Simulation summary

At the r2SCAN + SOC level, negative charge carriers (e⁻) in ordered Mg0.4Zn0.6Se0.2S0.8 (No. 119) shows a thermopower at room temperature for a doping level of 1e+18 cm⁻³ of -302 μV K⁻¹, a thermopower at room temperature for a doping level of 1e+19 cm⁻³ of -127 μV K⁻¹ and a thermopower at room temperature for a doping level of 1e+20 cm⁻³ of -34 μV K⁻¹.

According to r2SCAN+rVV10, RbLiTlSe2 (No. 12) has a Tl 6s PDOS at E_F (states/eV/Tl atom) of 0.13, a Tl 6p PDOS at E_F (states/eV/Tl atom) of 0.046 and a Se 4p PDOS at E_F (states/eV/Se atom) of 0.13.

At the PBEsol level, K3Cd3OCl8 (No. 1) (close pair) shows a d_min(O–O) of 2.155 angstrom.

According to r2SCAN, ScCoGe (P-62m) has a Θ_CW of -199 K.

At the r2SCAN level, Sr2ScTaO6 (No. 12) shows an electron effective mass along [010] of 0.46 m0, an effective mass of electrons along the crystallographic c axis of 0.54 m0 and an effective electron mass along a* of 4.9 m0.

At the Boltzmann equation in r2SCAN level, Zn2PI (No. 33) (temperature: 300) shows an avg. lattice thermal conductivity (LTC) at room temperature with the r2SCAN meta-GGA of 0.70 W/m-K, a κ_lat along the lowest-conductivity axis (T = 300 K, BTE, r²SCAN) of 0.67 W/m-K, a ratio of κ_L in the most conductive direction to that in the least conductive at room temperature (Boltzmann transport, r²SCAN) of 1.22, a mean relative spectral width of the phonon modes at room temperature from Boltzmann transport theory at the r²SCAN level of 5.82 % and a proportion of κ_L due to wave-like phonon tunnelling at room temperature (Boltzmann equation, r2SCAN) of 30.46 %.

According to r2SCAN, Ta3C2P (P63/mmc) has a Bader volume averaged over Ta sites of 11.5 Å3, a Bader volume averaged over C sites of 11.7 Å3 and a Bader volume averaged over P sites of 17.4 Å3.

According to PET-OMat-S (machine-learned potential), beta-dichromium nitride has a mean atomic volume of 9.6 Å3/atom. When it is measured, the volume is 9.97 Å³/atom (diffraction).

At the LDA level, an In-for-Sn substitution (In_Sn) (next to 6 S) in ordered HfSnS3.5Se0.5 (No. 156) (1 in 6) (remark: doubtful: it includes the strain energy of another functional's geometry) shows a ΔE_sub of 0.81 eV.

At the r2SCAN level, K2AgPu3O12 (No. 12) shows an electron effective mass along a direction 20° from the reciprocal axis c* of 1.3 m0 and an electron effective mass along [010] of 1.6 m0.

At the r2SCAN level, ZrCu2P2 (No. 164) shows a mean atomic volume of 15.4 Å3/atom.

At the r2SCAN level, Zn3WO5 (P3) shows a magnetic moment per atom of 0.00 μB/atom.

At the r2SCAN+rVV10 level, yttrium chromite (001) on mercuric fluoride (110) shows a work of separation of 2.38 J/m² and a shortest interatomic distance across the interface of 1.98 angstrom.

At the r2SCAN level, Ir6GaAl5 (No. 65) shows an imaginary part of the dielectric constant due to interband transitions at 0.5 eV of 17, an imaginary part of the dielectric constant due to interband transitions at 0.75 eV of 27, an imaginary part of the dielectric constant due to interband transitions at 1 eV of 28, an imaginary part of the dielectric constant due to interband transitions at 1.25 eV of 24, an imaginary part of the dielectric constant due to interband transitions at 1.5 eV of 20 and an imaginary part of the dielectric constant due to interband transitions at 2 eV of 14.

According to r2SCAN+rVV10, YFe (No. 194) has a bulk resistivity times mean free path along the axis where the product is largest of 91.0 ×10⁻¹⁶ Ω m².

At the r2SCAN level, YAuSn (P63mc) shows a DOS at E_F with SOC of 0.12 per eV per atom.

At the r2SCAN+rVV10 level, beryllium oxide (10-10) on Si3Ge(210) [diamond structure (310)] shows a work of separation of 0.836 J/m², a shortest interatomic distance across the interface of 1.81 angstrom and a dipole potential step across the interface of -0.531 eV.

According to HSE06 + SOC, holes in the valence band of alpha-(UO2)2(C2O4)(OH)2·2H2O has a peak τ-scaled power factor σS²/τ at room temperature of 11 ×10¹⁰ W/(m K² s), a peak τ-scaled power factor σS²/τ at 600 K of 13 ×10¹⁰ W/(m K² s) and a peak τ-scaled power factor σS²/τ at 900 K of 11 ×10¹⁰ W/(m K² s).

According to r2SCAN + SOC, holes in the valence band of MgGa2TeO6 (No. 15) has a thermopower at room temperature for a doping level of 1e+18 cm⁻³ of 762 μV K⁻¹, a thermopower at room temperature for a doping level of 1e+19 cm⁻³ of 564 μV K⁻¹, a thermopower at room temperature for a doping level of 1e+20 cm⁻³ of 366 μV K⁻¹ and a thermopower at room temperature for a doping level of 1e+21 cm⁻³ of 174 μV K⁻¹.

At the r2SCAN+U and HSE06 level, LiMoP2O7 (No. 4) shows an elastic constant C44 of 59.9 GPa, an elastic constant C55 of 36.5 GPa, an elastic constant C66 of 67.4 GPa, an elastic constant C15 of -24.8 GPa, an elastic constant C25 of -27.3 GPa and an elastic constant C35 of -21.8 GPa.

According to PBEsol+SOC, Mg3HfMn2N6 (No. 12) (remark: not the ground state) has a highest spin magnetic moment among all atomic sites of 2.741 μ_B and a largest magnitude of the atomic orbital moment μ_L of 0.014 μ_B.

According to r2SCAN+U, Ba3NiSn2O9 (No. 164) has a 1D u_rms(Ba) at 0 K of 0.034 angstrom, a 1D u_rms(Ni) at 0 K of 0.036 angstrom, a 1D u_rms(Sn) at 0 K of 0.029 angstrom and a 1D u_rms(O) at 0 K of 0.062 angstrom.

According to rev-vdW-DF2, SnSe2 (tin diselenide) (No. 164) (on the lattice of SnS2) has a lowest optical phonon frequency at Γ (imaginary shown as negative) of 134.6 cm^-1.

At the r2SCAN level, KCuAlF6 (No. 62) (remark: without LO-TO splitting) shows a highest phonon wavenumber at q = 0 (without LO–TO splitting) of 683 cm^-1.

According to HLE16, Sb substituting for S (6-fold site) in Mg6ZrS8 (I4/mmm) (1 in 16) has a highest spin magnetic moment among all atomic sites of 0.328 μ_B.

At the SCAN+rVV10 level, SrCa2SSe2 (No. 71) shows a mean atomic volume of 26.4 Å3/atom.

At the r2SCAN level, Pt5InSn (P4/mmm) shows a bulk resistivity times mean free path along the axis where the product is largest of 18.6 ×10⁻¹⁶ Ω m².

At the r2SCAN level, alpha-BaHf(PO4)2 shows an elastic constant C46 of -12.9 GPa.

According to r2SCAN, Y10Si17 (No. 44) has a mean atomic volume of 19.9 Å3/atom.

According to AMSET without the carriers' screening of phonons (r2SCAN's bands fitted to HSE06's, with spin-orbit coupling), BaSe2S (No. 4) (temperature: 600, bands: hse06, carriers: electrons, doping: 19) has an AMSET-predicted Seebeck coefficient α at 600 K for 10¹⁹ cm⁻³ electron doping of -397 μV K⁻¹, an n-type PF_max at 600 K calculated with AMSET of 5.6 μW/(cm K²), a peak n-type thermoelectric power factor S²σ at 600 K along the most favorable axis, from AMSET of 8.6 μW/(cm K²), an n-type power factor anisotropy at 600 K (AMSET, best-axis peak over worst-axis value at the same doping) of 1.8 and a maximum figure of merit zT under electron doping at 600 K using an assumed lattice thermal conductivity of 0.24.

According to r2SCAN + SOC, Cs4YF7 (No. 12) has a r2SCAN-calculated gap including spin-orbit effects of 5.77 eV.

According to PET-OMAD-S (machine-learned potential), Ga2AlPAs2 (I-4m2) (+0.8% biaxial strain in the (001) plane) has an E(ε) − E(0) of 0.876 meV per atom and an average of the two in-plane principal stresses (tension taken as positive) of 0.796 GPa.